DFT results

Calculations on CuCd2GaTe4 (I-42m) (at 300 K) with r²SCAN+rVV10 yield a κL along a of 4.5 W/m-K, a κ_lat (b axis) of 4.5 W/m-K and a κL,c of 3.8 W/m-K.
Calculations on the strontium palladium copper silicide Sr₂Pd₃CuSi₂ (P3m1) with r2SCAN meta-GGA yield a modulus of elasticity in shear of 28.5 GPa, a Young's modulus of 75.8 GPa, a Poisson ratio of 0.33, a volumetric mass density of 6.12 g/cm^3, a bulk modulus −V(∂P/∂V) of 71.3 GPa and an elastic anisotropy (universal index) of 1.0.
With r2SCAN meta-GGA, we obtain for the barium plutonium nitride BaPuN₂ (P6₃/mmc) a ⟨q_Bader⟩(Ba) of 1.28 e, a ⟨q_Bader⟩(Pu) of 1.99 e and a ⟨q_Bader⟩(N) of -1.64 e.
In the lab, BaEr2CuO5 (Pnma) shows a volume of 13.40 Å³/atom (diffraction). With r2SCAN meta-GGA, we obtain for Er-211 (BaEr₂CuO₅) an atomic volume of 13.3 Å3/atom.
Calculations on the lead tin oxide Pb₂Sn₃O₈ (C2/m) with r2SCAN meta-GGA yield a mean Pb-site bond distance (CN = 6) of 2.678 Å.
With HSE06 + SOC, we obtain for positive charge carriers (holes) in InSiTe (R3̄m) a Seebeck coefficient at 900 K and a carrier concentration of 1e+18 cm⁻³ of 400 μV K⁻¹, a Seebeck coefficient at 900 K and a carrier concentration of 1e+19 cm⁻³ of 333 μV K⁻¹ and a Seebeck coefficient at 900 K and a carrier concentration of 1e+20 cm⁻³ of 159 μV K⁻¹.
With r²SCAN+U+rVV10, we obtain for C₃H₇CoNO₇ (P2₁2₁2₁) a maximum spin moment within an atomic sphere of 2.62 μ_B, an avg. spin splitting (VBM − 1 eV to VBM) of 0.011 eV, a splitting between spin-up and spin-down bands averaged over the bottom 1 eV of empty states of 0.003 eV and an energy difference E_non-AM − EAM between the most stable non-altermagnetic and altermagnetic orders of 0.8 meV per magnetic atom.
Calculations on the gadolinium aluminum oxide Gd₃Al₅O₁₂ (Ia3̄d) with r2SCAN meta-GGA yield a formation enthalpy of -3.52 eV atom⁻¹.